Computed values

According to r2SCAN, harmonic, at constant volume, aluminum boride (Al2B5) in C2/m has a r2SCAN harmonic phonon heat capacity at 298 K of 104.3 J/(mol K).
At the r2SCAN meta-GGA level, NaPd3Ge2 in Imma shows an energy above hull (E_hull) of 0.0 meV per atom, a cohesive energy of 4.03 eV atom⁻¹, a DOS at the Fermi level of 0.20 per eV per atom, an unrenormalized Sommerfeld coefficient γ0 of 2.76 mJ/(mol K²) and a crystallographic density Dx of 7.65 g cm⁻³.
At the r2SCAN meta-GGA level, the Ag2Ga IMC shows a relative volume change upon formation from the pure elements of -6.49 %, a formation enthalpy of -3.12 kJ/mol, a reaction energy for formation from competing phases of -3.0 kJ/mol, a Young's modulus (Y) of 75.9 GPa, a volume modulus of elasticity of 97 GPa and a modulus of rigidity (G) of 28 GPa.
In experiments on MgTe (hexagonal, P63mc), the standard entropy is 74.5 J/(mol K) (298 K). According to DFT (PBEsol), MgTe in Fm-3m has a mean linear thermal expansivity at 300 K of 18.57 ppm/K, a thermodynamic Grüneisen parameter γth at 300 K of 1.808, a Cp at 300 K of 49.42 J/(mol K) and a S_298.15 of 79.30 J/(mol K).
According to r2SCAN meta-GGA, Fe3Co intermetallic in Cmmm has an energy above hull (E_hull) of 51 meV per atom, a cohesive energy of 4.76 eV atom⁻¹, a DOS at the Fermi level of 0.42 per eV per atom, an unrenormalized Sommerfeld coefficient γ0 of 3.96 mJ/(mol K²) and a crystallographic density Dx of 8.18 g cm⁻³.
At the r2SCAN meta-GGA level, YPd9Al2 intermetallic in P4/mmm shows an energy above hull (E_hull) of 42 meV per atom, a cohesive energy of 4.70 eV atom⁻¹, a DOS at the Fermi level of 0.63 per eV per atom, an unrenormalized Sommerfeld coefficient γ0 of 17.8 mJ/(mol K²) and a crystallographic density Dx of 9.88 g cm⁻³.
At the r2SCAN meta-GGA level, YNiZn2 intermetallic in Cmcm shows an energy above hull (E_hull) of 4 meV per atom, a cohesive energy of 3.35 eV atom⁻¹, a DOS at the Fermi level of 0.49 per eV per atom, an unrenormalized Sommerfeld coefficient γ0 of 4.64 mJ/(mol K²) and a crystallographic density Dx of 6.90 g cm⁻³.
According to PET-OMAD-S (machine-learned potential), Au2Cd intermetallic in Immm has a wavenumber of the lowest-lying optical phonon at the Brillouin zone centre (negative if imaginary) of 69.21 1/cm, a mean linear thermal expansivity at 300 K of 13.69 ppm/K, a thermodynamic Grüneisen parameter γth at 300 K of 2.188, a Cp at 300 K of 75.57 J/(mol K) and a S_298.15 of 148.05 J/(mol K).
At the r2SCAN+rVV10 level, Sc2Te3 in R-3 shows a heat capacity Cv at 50 K of 50.0 J/(mol K), a heat capacity Cv at 100 K of 90.5 J/(mol K), a heat capacity Cv at 200 K of 114.0 J/(mol K), a heat capacity Cv at 298 K of 119.5 J/(mol K), a heat capacity Cv at 600 K of 123.5 J/(mol K) and a heat capacity Cv at 1000 K of 124.0 J/(mol K).
According to r2SCAN+rVV10, amorphous (Ta2O5)0.58(La2O3)0.42 (remark: a learned potential made the glass) has a vibrational entropy at 300 K of 2.69 k_B per atom and a zero-point energy of 64.6 meV per atom.
At the r2SCAN meta-GGA level, yttrium tungsten germanide (YWGe3) in P63/mmc shows an energy above hull (E_hull) of 181 meV per atom, a cohesive energy of 4.98 eV atom⁻¹, a DOS at the Fermi level of 0.24 per eV per atom, an unrenormalized Sommerfeld coefficient γ0 of 2.75 mJ/(mol K²), a crystallographic density Dx of 8.62 g cm⁻³ and a spin-orbit-corrected formation energy per atom of -0.223 eV atom⁻¹.
At the r2SCAN+rVV10 level, barium silver bismuth antimonide (BaAg2BiSb) in P4/nmm shows an energy above hull (E_hull) of 0.0 meV per atom, a cohesive energy of 3.34 eV atom⁻¹, a DOS at the Fermi level of 0.29 per eV per atom, an unrenormalized Sommerfeld coefficient γ0 of 3.35 mJ/(mol K²), a crystallographic density Dx of 8.18 g cm⁻³ and a spin-orbit-corrected formation energy per atom of -0.547 eV atom⁻¹.
According to r2SCAN meta-GGA, scandium ruthenium antimonide (ScRu2Sb) in Fm-3m has an energy above hull (E_hull) of 0.0 meV per atom, a cohesive energy of 5.45 eV atom⁻¹, a DOS at the Fermi level of 0.04 per eV per atom, an unrenormalized Sommerfeld coefficient γ0 of 0.40 mJ/(mol K²), a crystallographic density Dx of 9.59 g cm⁻³ and a spin-orbit-corrected formation energy per atom of -0.651 eV atom⁻¹.
At the PBEsol+DMFT level, MoWO5 in C2/c shows a Sommerfeld coefficient γ of 8.505 mJ/(mol K²).
Experimentally, BaZrS3 (Pnma) has a heat capacity of 125.6 J/(mol K) (powder, 298.15 K, low-temperature calorimetry). According to r2SCAN+rVV10, perovskite barium zirconium sulfide (BaZrS3) has a heat capacity Cv at 50 K of 39.0 J/(mol K), a heat capacity Cv at 100 K of 77.5 J/(mol K), a heat capacity Cv at 200 K of 107.0 J/(mol K), a heat capacity Cv at 298 K of 116.0 J/(mol K), a heat capacity Cv at 600 K of 122.5 J/(mol K) and a heat capacity Cv at 1000 K of 124.0 J/(mol K).
According to r2SCAN meta-GGA, chalcopyrite GaAlN2 has a heat capacity Cv at 50 K of 4.4 J/(mol K), a heat capacity Cv at 100 K of 18.4 J/(mol K), a heat capacity Cv at 200 K of 45.2 J/(mol K), a heat capacity Cv at 298 K of 64.4 J/(mol K), a heat capacity Cv at 600 K of 88.0 J/(mol K) and a heat capacity Cv at 1000 K of 95.2 J/(mol K).
At the PBEsol+DMFT level, a (100) slab of Ir8Co intermetallic in I4/mmm (8.0 Å thick layer) shows a Sommerfeld coefficient γ of 30.483 mJ/(mol K²).
At the r2SCAN meta-GGA level, Ba3Ga2Sn4 intermetallic in C2/m shows an energy above hull (E_hull) of 28 meV per atom, a cohesive energy of 3.41 eV atom⁻¹, a DOS at the Fermi level of 0.13 per eV per atom, an unrenormalized Sommerfeld coefficient γ0 of 2.70 mJ/(mol K²), a crystallographic density Dx of 5.85 g cm⁻³ and a spin-orbit-corrected formation energy per atom of -0.655 eV atom⁻¹.
According to r2SCAN+U, strontium cobalt vanadate (SrCo2V2O8) in I41cd has a 50 K vibrational entropy of 18 J/(mol K), a 100 K vibrational entropy of 69 J/(mol K), a 200 K vibrational entropy of 177 J/(mol K), a 298 K vibrational entropy of 266 J/(mol K), a 600 K vibrational entropy of 458 J/(mol K) and a 1000 K vibrational entropy of 615 J/(mol K).
According to r2SCAN meta-GGA, CdGeAsP in Cc has a heat capacity Cv at 50 K of 30.4 J/(mol K), a heat capacity Cv at 100 K of 57.6 J/(mol K), a heat capacity Cv at 200 K of 83.2 J/(mol K), a heat capacity Cv at 298 K of 91.6 J/(mol K), a heat capacity Cv at 600 K of 97.6 J/(mol K) and a heat capacity Cv at 1000 K of 98.8 J/(mol K).
According to r2SCAN meta-GGA, Y6CoPd2 intermetallic in P21/c has an energy above hull (E_hull) of 48 meV per atom, a cohesive energy of 4.58 eV atom⁻¹, a DOS at the Fermi level of 0.88 per eV per atom, an unrenormalized Sommerfeld coefficient γ0 of 18.72 mJ/(mol K²) and a crystallographic density Dx of 5.67 g cm⁻³.
At the r2SCAN meta-GGA level, Mg2NiGa2 intermetallic in C2/m shows an energy above hull (E_hull) of 48 meV per atom, a cohesive energy of 3.00 eV atom⁻¹, a DOS at the Fermi level of 0.34 per eV per atom, an unrenormalized Sommerfeld coefficient γ0 of 4.00 mJ/(mol K²) and a crystallographic density Dx of 4.81 g cm⁻³.
According to r2SCAN meta-GGA, BaMg4Zn9 intermetallic in I4/mcm has an energy above hull (E_hull) of 0.0 meV per atom, a cohesive energy of 1.78 eV atom⁻¹, a DOS at the Fermi level of 0.21 per eV per atom, an unrenormalized Sommerfeld coefficient γ0 of 7.0 mJ/(mol K²) and a crystallographic density Dx of 5.32 g cm⁻³.
At the PBEsol+DMFT level, zirconium ruthenium silicide (Zr2RuSi2) in Immm (+0.5% [001] uniaxial strain) shows a Sommerfeld coefficient γ of 6.870 mJ/(mol K²).